Calculated properties

Q: What does r2SCAN with the coupling to phonons give for ScCuSi [Pnma] (spin-orbit: if heavy)?
A: The r2SCAN electronic specific heat coefficient γ, including any spin-orbit correction is 2.55 mJ/(mol K²).

Q: What does HSE06+D3 give for CsSmCdTe3 [Cmcm] (remark: 4f levels left out)?
A: The computed band gap is 2.00 eV.

Task: estimate the r2SCAN shifted to the HSE06 gap result for KScO2 [P63/mmc].
Answer: long-wavelength refractive index 1.85, high-frequency dielectric constant ε_∞ 3.43, n(589 nm) 1.88, birefringence in the long-wavelength limit 0.080, optical birefringence at 589 nm 0.086 and V_d 41

Task: estimate the TPSS result for CsIrS2 [R-3m].
Answer: computed band gap 0.00 eV

Q: What does r2SCAN+rVV10 give for amorphous 81SiO2·19Al2O3 (remark: a learned potential made the glass; this method failed its lab check; its conductivities tend to be low)?
A: The Allen–Feldman thermal conductivity κ_AF at room temperature is 0.908 W m⁻¹ K⁻¹ and the thermal diffusivity coefficient at room temperature is 0.518 mm²/s.

Q: What does r2SCAN give for scandium metaphosphate [Cc] (remark: signs depend on the cell's orientation)?
A: The linear electrooptic coefficient r42 (ionic term) is 0.54 pm/V, the linear electrooptic coefficient r23 (ionic term) is 0.39 pm/V, the linear electrooptic coefficient r11 (ionic term) is 0.29 pm/V, the linear electrooptic coefficient r13 (ionic term) is -0.28 pm/V, the linear electrooptic coefficient r33 (ionic term) is -0.15 pm/V and the linear electrooptic coefficient r21 (ionic term) is 0.27 pm/V.

Task: estimate the r2SCAN+rVV10 result for P-3m1 Rb2PtC2(10-10) on R-3c Al2O3(11-23), fit 2.
Answer: work of separation W_sep 0.929 J m⁻², closest atomic contact across the interface 2.56 Å and interface dipole -3.13 eV

Q: What does r2SCAN give for ScAg8Al4 [I4/mmm]?
A: The atomic volume is 17.2 A^3/atom.

When Ti0.5Al0.5N (alloy) is measured, the Young's modulus is 450 GPa (film, approximate, sputtered coating, residual stress -1.5 GPa).
Task: estimate the r2SCAN result for AlTiN2 [R-3m].
Answer: modulus of rigidity 208.6 GPa and elastic modulus 502 GPa

Q: What does r2SCAN+rVV10 give for SrIn2Bi [P4/mmm]?
A: The reflectivity at 450 nm is 67 %, the reflectivity at 550 nm is 69 %, the reflectivity at 633 nm is 73 % and the reflectivity at 650 nm is 74 %.

Task: estimate the r2SCAN+rVV10 result for RbNpSn2Br8 [P2/m].
Answer: μ_Np 3.75 Bohr magnetons

Task: estimate the r2SCAN result for BaCa2Ag2 [Cmc2_1].
Answer: formation energy -0.20 eV/atom

Q: What does r2SCAN+rVV10 with HSE06 band edges give for C2/c Nb2O5(001) on Pmn21 Cu2MgSiS4(010)?
A: The valence band offset of the film with respect to the substrate is -2.72 eV and the conduction band offset of the film with respect to the substrate is -1.72 eV.

Q: What does r2SCAN give for NiTeSe2 [P1]?
A: The shortest Se–Se distance is 2.35 Å, the Ni–Se nearest-neighbor distance is 2.41 Å and the Ni–Te nearest-neighbor distance is 2.55 Å.

Task: estimate the r2SCAN result for CaLa3Ir2 [Ibam].
Answer: hyperbolic spectral bandwidth Δ(ħω) 0.00 eV and average interband dielectric loss factor ε″ over the 800–2500 nm band 34

Q: What does HSE06 give for Ca2BiBr [R-3m] (+2% [0001] uniaxial strain, lateral dimensions fixed)?
A: The lowest ω_opt(Γ) (< 0 if imaginary) is 17.47 1/cm.

Q: What does DD-RSH-CAM give for Se vacancy in AgCuHgSiSe4 [I-4]?
A: The trap level E_t − E_v (+2/0) is 0.59 eV and the trap depth E_c − E_t (+2/0) is 0.53 eV.

Q: What does SevenNet-l3i5 (machine-learned potential) give for HgHfPd [P4/nmm]?
A: The elastic stiffness coefficient c44 is 16.52 GPa, the Voigt-Reuss-Hill Poisson ratio ν_VRH is 0.376, the polycrystalline P-wave velocity is 2.786 km/s, the transverse wave speed c_T in a polycrystalline solid is 1.241 km/s and the Θ_D (elastic) is 153.5 K.

Q: What does r2SCAN give for K2TlLaF8 [P2/m]?
A: The potassium electric field gradient (V_zz) is -2.69 ×10²¹ V/m², the K-site field-gradient asymmetry parameter is 0.06, the magnitude of the K quadrupole coupling constant is 3.93 MHz, the highest NQR transition frequency for K is 1.96 MHz, the thallium electric field gradient (V_zz) is 10.2 ×10²¹ V/m² and the Tl-site field-gradient asymmetry parameter is 0.09.

Experiment gives TmZn (Pm-3m) a bulk modulus of 70.7 GPa (300 K).
Task: estimate the r2SCAN result for B2 TmZn.
Answer: bulk elastic modulus 72 GPa

Task: estimate the r2SCAN result for Mg2Ru5AlB2 [P4/mbm].
Answer: average Bader volume of Mg 5.2 Å³, average Bader volume of Ru 19.2 Å³, average Bader volume of Al 5.7 Å³ and average Bader volume of B 7.8 Å³

Task: estimate the r2SCAN+rVV10 with HSE06 band edges result for an iron dopant on an aluminum site (Fe_{Al}) in Al2BiSb [I-42d].
Answer: zero-phonon transition energy for electron capture by the q = 0 defect 0.68 eV, reorganization energy for electron capture by the q = 0 defect 0.07 eV, peak photon energy emitted if electron capture by the 0 charge state is radiative 0.61 eV and PL band width W(300 K) for electron capture by the 0 state 0.14 eV

Q: What does r2SCAN+U give for K2MnNb6Cl18 [R-3]?
A: The VB effective density of states at room temperature is 3.3e+20 per cm³, the splitting between the top valence band and the next same-spin band is 0.84 eV and the absolute VBM↑–VBM↓ separation is 0.00 eV.

Task: estimate the PBEsol result for D022 Pd3In (ε_biax = +2% in the (110) plane, all other strains zero).
Answer: lowest ω_opt(Γ) (< 0 if imaginary) 123.4 1/cm

Q: What does r2SCAN give for Sc2NiAl4Si2 [I4/mmm]?
A: The magnitude of the Ni quadrupole coupling constant is 10.3 MHz, the highest NQR transition frequency for Ni is 5.16 MHz, the aluminum electric field gradient (V_zz) is 3.04 ×10²¹ V/m², the Al-site field-gradient asymmetry parameter is 0.73, the magnitude of the Al quadrupole coupling constant is 10.8 MHz and the highest NQR transition frequency for Al is 2.98 MHz.

Q: What does r2SCAN give for Ta2V3C4 [C2/m]?
A: The absorption cross section per particle volume (C_abs/V) for a small sphere immersed in water, 400 to 700 nm is 13 μm²/μm³ and the absorption cross section per particle volume (C_abs/V) for a small sphere immersed in water, 700 to 1350 nm is 5.1 μm²/μm³.

Q: What does r2SCAN give for ScMnPd2 [P4/mmm]?
A: The plasma energy ħω_p is 4.44 eV, the √⟨v_F²⟩ is 4.94 ×10⁵ m/s, the electrical resistivity times electron MFP is 13.2 ×10⁻¹⁶ Ω m², the minimum plasma frequency is 3.79 eV, the max. plasma freq. is 5.51 eV and the product of bulk resistivity and mean free path (ρ_0λ) along the optimal axis is 9.50 ×10⁻¹⁶ Ω m².

Q: What does Hartree-Fock give for scandium orthoniobate [Pnc2]?
A: The lowest ω_opt(Γ) (< 0 if imaginary) is 183.9 1/cm.

Q: What does r2SCAN give for a neutral boron vacancy defect (Vac_{B}) (site 2 of 2) in Al2BP3 [Cm] (72-atom supercell) (remark: doubtful: the moment doesn't fit the electron count, so bands are partly filled on this k-mesh)?
A: The total magnetic moment per cell is 1.5 Bohr magnetons and the highest spin magnetic moment among all atomic sites is 0.267 Bohr magnetons.

Task: estimate the r2SCAN result for V6CoPt [Pm-3].
Answer: C11 424 GPa, C12 122 GPa and C44 94.6 GPa

Q: What does HSE06 give for L21 NbRu2Al ((001) biaxial strain, ε = +1.5%)?
A: The lowest ω_opt(Γ) (< 0 if imaginary) is 198.1 1/cm.

Q: What does r2SCAN give for SrMg3GeN4 [Cm]?
A: The bulk elastic modulus is 115 GPa.